{"compound": "Zr₃TiCo₄Si₄", "space_group": "No. 107", "method": "PBEsol+DMFT", "electronic heat capacity coefficient γ [mJ/(mol K²)]": 33.16}
{"compound": "Zr₂Ni₂Sn", "space_group": "No. 136", "method": "PBEsol+DMFT", "electronic heat capacity coefficient γ [mJ/(mol K²)]": 8.415}
{"compound": "CoNi₅", "space_group": "No. 123", "method": "PBEsol+DMFT", "electronic heat capacity coefficient γ [mJ/(mol K²)]": 134.10}
{"compound": "Hf₃TiFe₂", "space_group": "No. 38", "system": "on the lattice of Hf3TiRu2", "method": "PBEsol+DMFT", "electronic heat capacity coefficient γ [mJ/(mol K²)]": 29.778}
{"compound": "TaTiNb₄Ge₄", "space_group": "No. 83", "method": "PBEsol+DMFT", "electronic heat capacity coefficient γ [mJ/(mol K²)]": 15.37}
{"compound": "BaPdSb₂", "space_group": "No. 63", "method": "PBEsol+DMFT", "electronic heat capacity coefficient γ [mJ/(mol K²)]": 2.200}
{"compound": "VCo₂Al", "space_group": "No. 123", "method": "PBEsol+DMFT", "electronic heat capacity coefficient γ [mJ/(mol K²)]": 33.824}
{"compound": "LaRuGe2", "space_group": "R-3m", "method": "PBEsol+DMFT", "electronic heat capacity coefficient γ [mJ/(mol K²)]": 7.212}
{"compound": "K₃MoTe₄", "space_group": "No. 217", "method": "PBEsol+DMFT", "electronic heat capacity coefficient γ [mJ/(mol K²)]": 25.568}
{"compound": "W₂NiAl₃", "space_group": "No. 166", "method": "PBEsol+DMFT", "electronic heat capacity coefficient γ [mJ/(mol K²)]": 6.432}
{"compound": "Y₆IrRhO₁₄", "space_group": "No. 5", "method": "PBEsol+DMFT", "electronic heat capacity coefficient γ [mJ/(mol K²)]": 38.26}
{"compound": "TiVC(11-20) surface", "space_group": "No. 160", "system": "4.5 Å film", "method": "PBEsol+DMFT", "electronic heat capacity coefficient γ [mJ/(mol K²)]": 8.352}
{"compound": "HfNiPtPd", "space_group": "No. 47", "method": "PBEsol+DMFT", "electronic heat capacity coefficient γ [mJ/(mol K²)]": 2.028}
{"compound": "palladium (Pd)", "system": "-1.5% biaxial strain in the (111) plane", "method": "PBEsol+DMFT", "electronic heat capacity coefficient γ [mJ/(mol K²)]": 6.294, "expt.": "unstrained Pd (Fm-3m): Sommerfeld coefficient = 9.57 mJ/(mol K²)"}
{"compound": "CaNi₂AlGa", "space_group": "No. 119", "method": "PBEsol+DMFT", "electronic heat capacity coefficient γ [mJ/(mol K²)]": 7.760}
{"compound": "BaRhGe₃", "space_group": "No. 42", "method": "PBEsol+DMFT", "electronic heat capacity coefficient γ [mJ/(mol K²)]": 4.385}
{"compound": "TiIr₂RhAl₄(11-20) surface", "space_group": "No. 166", "system": "6.4 Å film", "method": "PBEsol+DMFT", "remark": "not the ground state", "electronic heat capacity coefficient γ [mJ/(mol K²)]": 17.672}
{"compound": "CoB2", "space_group": "Pmmn", "method": "PBEsol+DMFT", "electronic heat capacity coefficient γ [mJ/(mol K²)]": 5.670}
{"compound": "CaNiSb₂", "space_group": "No. 129", "method": "PBEsol+DMFT", "electronic heat capacity coefficient γ [mJ/(mol K²)]": 5.688}
{"compound": "Mn4BC", "space_group": "I422", "method": "PBEsol+DMFT", "electronic heat capacity coefficient γ [mJ/(mol K²)]": 25.578}
{"compound": "Mg₄RuAg₃", "space_group": "No. 123", "method": "PBEsol+DMFT", "electronic heat capacity coefficient γ [mJ/(mol K²)]": 12.328}
{"compound": "Hf4Ti2Si3Ge", "space_group": "Amm2", "method": "PBEsol+DMFT", "electronic heat capacity coefficient γ [mJ/(mol K²)]": 22.07}
{"compound": "MnFe₂Ni", "space_group": "No. 123", "system": "-1.6% biaxial strain in the (001) plane", "method": "PBEsol+DMFT", "electronic heat capacity coefficient γ [mJ/(mol K²)]": 34.500}
{"compound": "Ni₃In", "space_group": "No. 221", "method": "PBEsol+DMFT", "electronic heat capacity coefficient γ [mJ/(mol K²)]": 25.344, "expt.": "Ni3In (P63/mmc): Sommerfeld coefficient = 51.6 mJ/(mol K²) (with the phonons' share taken from Ni₃Sn, at a low temperature, from the heat capacity, on a sintered polycrystal)"}